Calculations on RbZr3C2O2 (space group P6_3/mmc) with GGA-PBEsol yield a formation energy of -1.74 eV/atom.

With r²SCAN, we obtain for YMn6Sn4Ge2 (space group P6/mmm) a density of 7.26 g/cm³, a cohesive energy of 3.65 eV/atom and a states at Fermi level of 0.67 per eV per atom.

Calculations on TaAg3 (space group Pm-3m) with EAM (force field) yield a volume of 17.1 Å³/atom.

Calculations on Mn4Rh3Te4 (space group P-43m) with r²SCAN+rVV10 yield a largest atomic moment of 4.13 μB, a magnetisation of 0.90 T, a size of the spin polarisation at Fermi level of 81 % and a lead of parallel spins over the best other order of 64.4 meV per magnetic atom.

Calculations on CsRb2OBr (space group P4/mmm) with derived from G0W0@r²SCAN yield a calculated mismatch between the G0W0 gap and 2.3 eV of 0.20 eV.

Calculations on cesium silver antimony chloride double perovskite (space group Fm-3m) with PET-OMat-S (machine-learned potential) yield a volume of 31.8 Å³/atom. Measurements on Cs2AgSbCl6 (Fm-3m) find a volume of 30.32 Å³/atom (213 K, diffraction).

Calculations on sodium indate (NaInO2) (space group R-3m) with LDA yield a calculated smallest direct gap of 2.235 eV. When it is measured, the band gap is 3.9 eV (rhombohedral delafossite, powder, diffuse reflectance spectroscopy).

With GGA-PBE, we obtain for Nb2Si (space group I4/mcm) a net magnetic moment of 0.00 μB/atom.

Calculations on CaPbBr4 (space group P2_12_12) with rev-vdW-DF2 yield a density of 4.55 g/cm³ and an energy above competing phases of 25 meV/atom.

Calculations on Sr3Au2O4Cl2 (space group I4/mmm) with optB86b-vdW yield a net magnetic moment of 0.00 μB/atom.

With r²SCAN, we obtain for PbV2O6 (space group C2/m) a density of 5.72 g/cm³, an energy above competing phases of 23 meV/atom and a cohesive energy of 5.52 eV/atom. Measurements on PbV2O6 (Pnma) find a density of 5.88 g/cm³.

With r²SCAN, we obtain for cesium tin iodide (CsSnI3) (space group Cmmm) a net magnetic moment of 0.00 μB/atom.

With LDA, we obtain for cubic antiperovskite Ca3NSb a hole mass (harmonic mean over directions) of 0.138 m_e.

With GLLB-SC, we obtain for NaNCO (space group R3m) (+2% biaxial strain in the (0001) plane) a hole mass (harmonic mean over directions) of 2.438 m_e.

With r²SCAN+rVV10, we obtain for BaHCl (space group P4/nmm) a net magnetic moment of 0.00 μB/atom.

Calculations on a sheet of Sb2STe2 (under an in-plane biaxial strain of +1.5%) with PBE+D3 (remark: doubtful) yield an ionization energy of 6.31 eV.

With GGA-PBEsol, we obtain for rocksalt strontium selenide (space group Fm-3m) a mean electron effective mass of 0.37 m_e.

Calculations on KAgBi2O4 (space group C2/m) with HSE yield a formation energy of -1.01 eV/atom.

With GGA-PBEsol, we obtain for tetragonal barium molybdate (12 GPa) an elastic constant C33 of 117.3 GPa, an elastic constant C44 of 30.67 GPa, a Poisson's ratio (Hill average) of 0.407, a longitudinal speed of sound in a polycrystal of 4.914 km/s, a transverse speed of sound in a polycrystal of 1.946 km/s and an elastic Debye temperature of 271.2 K. Experiment gives BaMoO4 (I41/a) at ambient pressure a Debye temperature of 295 K (calorimetric, relaxation calorimetry at very low temperatures).

With GGA-PBE, we obtain for antimony trioxide (Sb2O3) (space group P6_3) a net magnetic moment of 0.00 μB/atom.

With SevenNet-0 (machine-learned potential), we obtain for NbAlC (space group P4/nmm) a formation energy of -0.31 eV/atom.

With r²SCAN, we obtain for Rb2PtBr5 (space group I4/mmm) a density of 4.41 g/cm³, an energy above competing phases of 27 meV/atom and a cohesive energy of 2.96 eV/atom.

With r²SCAN, we obtain for Ba3In2O5Se (space group P4/mmm) a formation energy of -2.34 eV/atom.

With PET-OMAD-S (machine-learned potential), we obtain for Lu3TiN4 (space group Pm-3m) a shear modulus (Hill average) of 165.0 GPa, a Young's modulus (Hill average) of 384.6 GPa, a highest zone-centre vibration of the computed cell of 521.3 cm⁻¹, an energy of mixing from LuN and TiN in the Fm-3m structure of 83.94 meV/atom, a Poisson's ratio (Hill average) of 0.166 and a longitudinal speed of sound in a polycrystal of 6.100 km/s.